DFT results

beta-InSe by HSE06 hybrid DFT → calculated band gap 1.07 eV [measured: band gap = 1.27 eV (300 K, optical absorption)]
Cl$_4$Cs$_2$SeZr in Immm by HSE06 hybrid DFT → calculated band gap 2.87 eV
C$_2$CoN$_2$S$_2$, isolated sheet, under an in-plane biaxial strain of +2% by DFT-LDA → largest spin moment on one atom 0.722 μB, energy relative to the unstrained cell 5.338 meV/atom, mean in-plane stress, positive in tension 1.768 N/m
As$_2$NaTa in R-3m by SevenNet-l3i5 (machine-learned potential) → elastic constant C44 19.58 GPa, Poisson's ratio (Hill average) 0.333, longitudinal speed of sound in a polycrystal 3.075 km/s, transverse speed of sound in a polycrystal 1.539 km/s, elastic Debye temperature 185.0 K
N$_3$ThTi in Pbam by r2SCAN meta-GGA → magnetic moment 0.00 μB/atom
LaInOI2 in P4/nmm by rev-vdW-DF2 → calculated band gap 1.20 eV
Cl$_5$Cs$_2$IrO in Cmcm by r2SCAN+rVV10 → magnetic moment 0.00 μB/atom
zinc-blende GaP, at 1.5 gigapascals by DFT (PBEsol) → volume 19.7 Å³/atom [measured: GaP (F-43m) at ambient pressure: volume = 20.24 Å³/atom (diffraction)]
La$_2$S$_5$Zr in Pnma by r2SCAN meta-GGA → density 4.95 g/cm³, energy above competing phases -52 meV/atom, cohesive energy 5.84 eV/atom [measured: density = 5.065 g/cm³ (X-ray)]
AlBNP in P-6m2, under biaxial strain of -0.75% in the (0001) plane by PBE+D3(BJ) → lowest optical phonon at the zone centre (negative if imaginary) 52.51 cm⁻¹
AuBa$_2$ in P6$_3$mc, (0001)-oriented surface by r2SCAN+rVV10 → surface energy 0.24 J/m2
kesterite Cu$_2$S$_4$SiZn in I-4 by r2SCAN meta-GGA → strongest infrared line 484 cm⁻¹, strength of the strongest infrared line 1092 km/mol per formula unit, strength per volume of all the infrared lines 16.12 km/mol per Å³, share of the strongest infrared line in the strength of all 47 %, highest vibration at Γ, without the longitudinal shift 488 cm⁻¹